| Compound | Symmetry | Case | Functional | Remark | Result | lab value |
|---|---|---|---|---|---|---|
| monoclinic LiMoO2(PO4) | P21/c | - | r2SCAN meta-GGA | - | bulk modulus K 60 GPa | - |
| rhombohedral Ba3SrZn2W2O12 | R3m | - | r2SCAN meta-GGA | - | ρ_calc 7.49 g/cm³; energy relative to the most stable decomposition products 6 meV per atom; atomization energy per atom 5.74 eV atom⁻¹ | - |
| rhombohedral Sr14Sn3As12 | R3 | - | r2SCAN meta-GGA | - | refractive index for light polarized perpendicular to the c axis 3.088; n (E ∥ c) 3.050 | - |
| Ti2CoIn | C2/m | - | r2SCAN meta-GGA | - | elastic constant C44 41.6 GPa; elastic constant C55 65.0 GPa; elastic constant C66 48.9 GPa; elastic constant C15 14.5 GPa; elastic constant C25 -6.9 GPa; elastic constant C35 -6.4 GPa | - |
| Cu2CdSnTe3S | Cm | at 300 K | r2SCAN+rVV10 | - | median mean free path (MFP) of heat-conducting phonons 92 nm; median group velocity of heat-carrying phonons 1.8 km s⁻¹; median lifetime of the phonons responsible for heat conduction 49 ps | - |
| CrCl3 | C2/m | - | optB88-vdW | - | average volume per atom 22.4 Å³ per atom | CrCl3 (P3212): volume 22.60 Å³/atom (diffraction) |
| trigonal CsSbTeO6 | P312 | - | r2SCAN shifted to the HSE06 gap | - | n(E ⊥ c) at 589 nm 1.75; refractive index for 589 nm light polarised parallel to the c-axis 1.71 | - |
| amorphous Ge46Te43As11 | - | - | r2SCAN+rVV10 | a learned potential made the glass | volumetric mass density 5.455 g/cm³; elastic modulus 31.8 GPa; mean coordination number 3.05; avg. bond length 2.660 Å; formation energy per atom (E_form) 0.0779 eV atom⁻¹ | - |
| PKU-5 (Al4B6O15) | - | interstitial Al, in the growth that favours it most | r2SCAN with HSE06 band edges | further charges may be stable | formation energy ΔEf with the Fermi level at the center of the bandgap 4.65 eV | - |
| InGaAs2(112) [zincblende (110)]/CuGaTe2(110) interface, coincidence cell 2 | - | - | r2SCAN+rVV10 with dielectric-dependent hybrid r2SCAN band edges | not checked against measurements | barrier height for holes going from InGaAs2 to CuGaTe2 -0.27 eV; barrier height for electrons going from CuGaTe2 to InGaAs2 -0.81 eV | - |
| tetragonal Na2AuH5 | I4mm | - | DFT (PBEsol) | - | formation enthalpy -0.15 eV atom⁻¹ | - |
| rhombohedral Rb3Sc2Cl9 | R-3c | - | r2SCAN+rVV10 | without LO-TO splitting | maximum zone-center phonon frequency (no LO-TO splitting) 361 cm⁻¹ | - |